Computed values

compound; symmetry; case; method; result; measured
cubic UPt3; Pm-3m; -; DFT (r2SCAN); volume per atom 17.9 A^3/atom; UPt3 (P63/mmc): volume = 17.62 Å³/atom (diffraction)
Sn3Se4Te2; P3m1; at 2 GPa; r²SCAN+D3(BJ); "a 3.886 Å; c 18.33 Å; ρ_calc 6.420 g cm⁻³; mean nearest-neighbour distance 2.761 Å; minimum distance from Sn to its nearest neighbors 2.720 Å; longest Sn bond length in the first coordination shell 2.884 Å"; -